DFT results

orthorhombic Ta3N5(001)/trigonal ZrSe2(0001) heterointerface by r²SCAN+rVV10 with HSE06 band edges => valence band discontinuity ΔEv (positive if higher in the film) 0.27 eV, conduction band discontinuity ΔEc (positive if higher in the film) 1.66 eV
ZrMn2BC (space group Cmcm) by r2SCAN meta-GGA => unscreened plasma energy of the conduction electrons 2.42 eV, lowest unscreened intraband plasma energy over electric-field directions 1.42 eV, energy of the lowest plasmon mode 19.83 eV, opaque-surface solar absorptance α_sol 43 %, luminous transmittance of a 10 nm thick film 20 %, hyperbolic bandwidth 0.00 eV
Ba2CaTeO6, (110) film, about 12 Å thick by HISS+SOC => theoretical band gap Eg 4.6 eV
FePd4In (space group C2/m) by r2SCAN meta-GGA => elastic modulus c44 49.5 GPa, elastic modulus c55 30.8 GPa, elastic modulus c66 59.3 GPa, elastic modulus c15 18.5 GPa, elastic modulus c25 -30.7 GPa, elastic modulus c35 -10.1 GPa
tetragonal niobium oxide (Nb4O5) (space group #137), (2 0 1) slab by r2SCAN meta-GGA => energy of fluorine adsorption with the regularized-restored SCAN (r²SCAN) functional -2.279 eV
Ba2H3Br (space group P-3m1) by BLYP (remark: without LO-TO splitting) => maximum zone-center phonon frequency (no LO-TO splitting) 845 cm-1
InGa3S2Se4 (space group P1) by SevenNet-0+D3(BJ) (machine-learned potential) => GH 16.40 GPa, Young's modulus (Voigt–Reuss–Hill average) 42.63 GPa, maximum zone-centre vibrational frequency of the computational cell 364.4 cm-1, formation energy referenced to the Imm2 phases of Ga2SSe2 and In2SSe2 4.199 meV/atom, Voigt-Reuss-Hill Poisson ratio ν_VRH 0.300, polycrystalline longitudinal sound velocity 3.454 km/s
a-B–N–H (57 at.% B, 31 at.% N and 12 at.% H, 2.640 g/cc) by r²SCAN+rVV10 (remark: a learned potential made the glass) => vibrational specific heat (harmonic, T = 100 K) 0.121 J/(g K), vibrational specific heat (harmonic, T = 150 K) 0.299 J/(g K), vibrational specific heat (harmonic, T = 200 K) 0.509 J/(g K), vibrational specific heat (harmonic, T = 250 K) 0.724 J/(g K), vibrational specific heat (harmonic, T = 300 K) 0.925 J/(g K), vibrational specific heat (harmonic, T = 400 K) 1.26 J/(g K)
orthorhombic NaCa4(BO3)3 (space group #40) by r2SCAN meta-GGA (remark: has imaginary modes) => min. phonon freq. (imag. as negative) -42 cm-1, maximum phonon frequency 1378 cm-1, zone-center wavenumber νLO of the highest longitudinal mode 1378 cm-1
trigonal lithium indium telluride (Li2InTe2) (space group #164), (01-12) slab by r2SCAN meta-GGA => γ_surf 0.2 J m⁻²
C24H20BRb (space group I-42m) by r²SCAN+rVV10 and r²SCAN => piezoelectric stress coefficient e33 maximized over crystal orientation 0.03 C/m², absolute hydrostatic piezoelectric constant dh 0.0 pC/N, highest thickness coupling coefficient k_t² 0.2 %, maximum effective transverse piezoelectric stress constant of a clamped thin film 0.05 C/m², maximum harvesting FOM (e31,f)²/(ε_0ε_r) 0.09 GPa
CrPS4 (space group C2/m) by r²SCAN+rVV10 => average self-force constant of Cr 198 N/m, average self-force constant of P 357 N/m, average self-force constant of S 167 N/m
monoclinic scandium ruthenium silicide (Sc2RuSi2) (space group #12) by r2SCAN meta-GGA => bulk modulus 129 GPa
Tutton salt Cs2Cu(SO4)2·6H2O by r2SCAN meta-GGA => site-projected magnetic moment of Cu 0.75 μ_B
cubic chromium manganese rhodium silicide (CrMnRhSi) (space group #216) by r2SCAN meta-GGA => net magnetization 0.46 T, spin polarization at EF 90 %
monoclinic LiAgMgSnO4 (space group #14) by r²SCAN+rVV10 => average volume per atom 11 Å3/atom
orthorhombic potassium zinc arsenide (K2Zn5As4) (space group #63) by HSE06 with spin-orbit coupling where it matters, at 300 K => conduction-band DOS effective mass from HSE06 0.28 m_0
orthorhombic francium copper neptunium telluride (FrCuNpTe3) (space group #63) by r²SCAN+rVV10 => net magnetization 0.0 μB/atom
tetragonal intermetallic FeNiPdPt (space group #119) by r2SCAN meta-GGA => unscreened plasma energy of the conduction electrons 5.71 eV, lowest unscreened intraband plasma energy over electric-field directions 5.59 eV, quasi-static Q_LSPR (−ε1/ε2) at 633 nm 0.30, opaque-surface solar absorptance α_sol 33 %, luminous transmittance of a 10 nm thick film 14 %, hyperbolic bandwidth 0.00 eV
tetragonal strontium copper oxide (SrCu2O2) (space group #141), ε_[001] = -2%, uniaxial by HSE06 hybrid DFT => theoretical band gap Eg 3.3 eV [experimental value: unstrained SrCu2O2 (tetragonal, I41/amd): band gap = 3.3 eV (direct)]
amorphous Zr63Ta37 by r2SCAN meta-GGA (remark: a learned potential made the glass; some cells are partly ordered) => vibrational specific heat (harmonic, T = 500 K) 0.198 J/(g K), vibrational specific heat (harmonic, T = 600 K) 0.199 J/(g K)
seligmannite (PbCuAsS3) by r2SCAN meta-GGA => electron m* (∥ a) 0.29 m_0, effective electron mass in the c direction 0.49 m_0, electron effective mass along b 1.7 m_0
Ba2ZrS4 (space group I4/mmm) by r2SCAN meta-GGA => a 4.981 angstrom, lattice parameter c 15.828 angstrom [experimental value: a = 4.854, c = 15.911 Å (single crystal, 100 K, single-crystal X-ray diffraction)]
rhombohedral scandium rhodium fluoride (ScRhF6) (space group #148) by r2SCAN meta-GGA => energy above the hull (EAH) 22 meV/atom, cohesive energy 4.85 eV atom⁻¹, ρ_calc 4.11 g cm⁻³
tetragonal potassium selenide (K5Se3) (space group #87) by HSE06 hybrid DFT => theoretical band gap Eg 1.6 eV
tetragonal Cs4InSbCl12 (space group #123) by r²SCAN+rVV10 shifted to the HSE06 gap => long-wavelength limit of the optical refractive index n∞ 1.78, ε∞ 3.17, optical constant n at 589 nm 1.85, birefringence Δn at long wavelengths 0.013, optical anisotropy Δn (589 nm) 0.023, photon energy hν at the 1 per micron onset of direct absorption 2.41 eV
τ-manganese aluminum, temp. 600 K by r2SCAN meta-GGA (remark: metallic, and in good metals electrons carry most of the heat; by PBEsol, their part is 52 W/(m K) at 300 K; the lattice part leaves out scattering by electrons, so may be too high) => grain-interior phonon thermal conductivity parallel to a at 100 nm grain size 11 W/m·K, κL along b in a single 100 nm grain 11 W/m·K, phonon thermal conductivity in the c direction inside one 100 nm grain 9.7 W/m·K
SeTe2 (space group P1), +1% biaxial strain in the (001) plane by rVV10 (remark: without LO-TO splitting) => maximum zone-center phonon frequency (no LO-TO splitting) 156 cm-1
tetragonal Cs2PdBrCl5 (space group #107) by HSE06 hybrid DFT => theoretical band gap Eg 2.0 eV
R3m MoS2(0001) on P63mc CdSe(10-10) by r²SCAN+rVV10 => interface separation energy 0.26 J m⁻², shortest distance across the interface 3.32 angstrom, interfacial dipole energy -0.12 eV
monoclinic intermetallic La2IrAgAl (space group #11) by r2SCAN meta-GGA => elastic modulus c44 8.8 GPa, elastic modulus c55 29.2 GPa, elastic modulus c66 24.0 GPa, elastic modulus c15 2.1 GPa, elastic modulus c25 5.2 GPa, elastic modulus c35 3.5 GPa
orthorhombic intermetallic Mn2Pb (space group #63) by r2SCAN meta-GGA => E_f 0.2 eV atom⁻¹